Calculated properties

r2SCAN meta-GGA predicts that Co1 Pd1 Sc2 (space group P4/mmm, #123) has a reflectance at a wavelength of 450 nm of 43 %, a reflectance at a wavelength of 550 nm of 47 %, a reflectance at a wavelength of 633 nm of 55 % and a reflectance at a wavelength of 650 nm of 55 %.
r2SCAN meta-GGA gives Al3 B8 Ru9 (space group P-62m, #189) a maximum ρλ over the transport axes of 100 ×10⁻¹⁶ Ω m².
r2SCAN+rVV10 predicts that TlGdS2 (space group R-3m) has an in-plane (ab) hole effective mass of 0.64 mₑ and an effective mass of holes in the c direction of 0.23 mₑ.
r2SCAN meta-GGA predicts that Cs2 F1 H5 Si1 (space group I4mm, #107) has a K/G of 2.18, a longitudinal speed of sound of 2.93 km/s, a shear sound velocity of 1.56 km/s, a Debye-averaged speed of sound of 1.74 km/s, a Debye temperature TD of 199 K and a minimum lattice thermal conductivity of 0.49 W m⁻¹ K⁻¹.
r2SCAN meta-GGA gives S substituting for O in Al2CO (space group I-42d) (1 in 8) a length of lattice vector a of 4.492 Å, a lattice parameter c of 9.222 Å, an average bond length at the dopant site (4 nearest neighbors) of 2.217 Å and a ΔV/V (per-atom volumes) of 4.397 %.
HSE06 + SOC gives Ge1 N5 Ta1 Y2 (space group Cmc2_1, #36) an intrinsic a-axis conductivity normalised by the relaxation time τ at 600 K of 0.00011 ×10¹⁸ per Ω m s, an intrinsic a-axis conductivity normalised by the relaxation time τ at 900 K of 0.0084 ×10¹⁸ per Ω m s, a σbb/τ at zero doping and T = 600 K of 2.6e-05 ×10¹⁸ per Ω m s, a σbb/τ at zero doping and T = 900 K of 0.0020 ×10¹⁸ per Ω m s, a conductivity-to-relaxation-time ratio (undoped, c direction, 600 K) of 5.6e-05 ×10¹⁸ per Ω m s and a conductivity-to-relaxation-time ratio (undoped, c direction, 900 K) of 0.0041 ×10¹⁸ per Ω m s.
r2SCAN meta-GGA predicts that Au6 Ba2 Bi1 Cu1 (space group C2/m, #12) has a partial DOS of Ba 5d states at EF per eV and Ba atom of 0.40, a partial DOS of Cu 3d states at EF per eV and Cu atom of 0.11, a partial DOS of Au 5d states at EF per eV and Au atom of 0.059, a partial DOS of Bi 6s states at EF per eV and Bi atom of 0.035 and a partial DOS of Bi 6p states at EF per eV and Bi atom of 0.59.
r2SCAN meta-GGA gives Y4RuCu (space group C2/c) a main component Vzz of the EFG tensor at Ru of 13.2 ×10²¹ V/m², an electric field gradient asymmetry η at the ruthenium nucleus of 0.66, a magnitude of e²qQ/h at the Ru site of 147 MHz, a highest zero-field quadrupole resonance frequency of the Ru nuclei of 41.1 MHz, a main component Vzz of the EFG tensor at Cu of 3.20 ×10²¹ V/m² and an electric field gradient asymmetry η at the copper nucleus of 0.56.
r2SCAN+rVV10 gives Ge1 S2 Sr2 Te2 (space group P2_1/m, #11) an energy above the hull (EAH) of 17 meV/atom, a cohesive energy of 4.16 eV atom⁻¹, a D_calc of 4.69 g/cm³ and a formation energy per atom including spin-orbit coupling of -1.422 eV atom⁻¹.
r2SCAN+U predicts that H2 O6 P2 Rb1 V1 (space group Cmc2_1, #36) (at a temperature of 300 K) has a phonon frequency at which cumulative κ_lat reaches 50% of the total of 62 cm^-1 and a phonon frequency at which cumulative κ_lat reaches 90% of the total of 171 cm^-1.
r2SCAN + SOC predicts that holes in Ag1 C2 O2 (space group P2_1/c, #14) has a thermopower at 900 K for a doping level of 1e+18 cm⁻³ of 796 μV K⁻¹, a thermopower at 900 K for a doping level of 1e+19 cm⁻³ of 599 μV K⁻¹, a thermopower at 900 K for a doping level of 1e+20 cm⁻³ of 401 μV K⁻¹ and a thermopower at 900 K for a doping level of 1e+21 cm⁻³ of 205 μV K⁻¹.
r2SCAN+rVV10 predicts that Ge1 I2 (space group R-3m, #166) has a main component Vzz of the EFG tensor at Ge of 0.36 ×10²¹ V/m², an electric field gradient asymmetry η at the germanium nucleus of 0.00, a magnitude of e²qQ/h at the Ge site of 1.69 MHz, a highest zero-field quadrupole resonance frequency of the Ge nuclei of 0.282 MHz, a main component Vzz of the EFG tensor at I of 1.43 ×10²¹ V/m² and an electric field gradient asymmetry η at the iodine nucleus of 0.00.
DFT (PBEsol) predicts that O6 Pb1 Sn2 Sr1 (space group I-42m, #121) has a hole eff. mass (directional harmonic avg.) of 1.342 mₑ and a maximum phonon frequency at Γ (simulation cell) of 732.1 cm^-1.
LAK gives K1 Mg4 Sb3 (space group R-3m, #166) a computed Eg of 1.10 eV.
r2SCAN meta-GGA predicts that N2 Nb1 O4 Sr2 Ta1 (space group P4cc, #103) (pressurized to 7.5 GPa) has an average volume per atom of 12.7 Å^3/atom.
HSE06 hybrid DFT gives Ga3 O6 Y1 (space group R3, #146) (remark: doubtful: it includes the strain energy of another functional's geometry) an E_mix (ref. Ga2O3 and Y2O3, both R-3c) of 47.86 meV/atom.
LAK predicts that spinel Er2CdS4 has a formation energy of -1.98 eV atom⁻¹.
r2SCAN meta-GGA gives Ge1 Ti3 (space group I-4, #82) (remark: the magnetic order is undecided) a magnetization M of 0.00 μB per atom.
DFT (PBEsol) gives ScPdSi (space group P-62m) an elastic constant C33 of 202.1 GPa, an elastic constant C44 of 88.93 GPa, a polycrystalline Poisson's ratio ν (Hill average) of 0.286, a polycrystalline longitudinal elastic wave velocity vl of 6.239 km/s, a S-wave velocity of the polycrystalline material of 3.417 km/s and a Debye temperature from elastic wave velocities of 450.3 K. When ScPdSi (orthorhombic TiNiSi type, Pnma) is measured, the Debye temperature is 354 K (calorimetric, heat capacity).
r2SCAN meta-GGA gives a (101)-oriented Ag4 S1 Te5 surface (space group Pmmn, #59) a specific surface energy of 0.22 J/m².
HSE06 hybrid DFT predicts that Ge1 In2 Te1 (space group I-42d, #122) (temperature: 300) has a four-phonon scattering fraction for heat-carrying phonons at 300 K (BTE, HSE06) of 19.0 % and a mean free path above which phonons carry half of the heat at 300 K (Boltzmann transport, HSE06) of 96.7 nm.
r2SCAN+rVV10 shifted to the HSE06 gap gives CmH2Cl (space group P-3m1, #164) a long-wavelength index of refraction of 2.20, an ε∞ of 4.83, a real part of the complex refractive index at 589 nm of 2.29, a zero-frequency electronic birefringence Δn(0) of 0.148, a Δn at 589 nm of 0.187 and an Abbe number of 15.
DFT (PBEsol) gives Cs3 F2 H1 (space group P-3m1, #164) a wavenumber of the lowest-lying optical phonon at the Brillouin zone centre (negative if imaginary) of 37.47 cm^-1.
r2SCAN+rVV10 gives As2 S6 Sn3 (space group P-3, #147) a C15 of -0.8 GPa.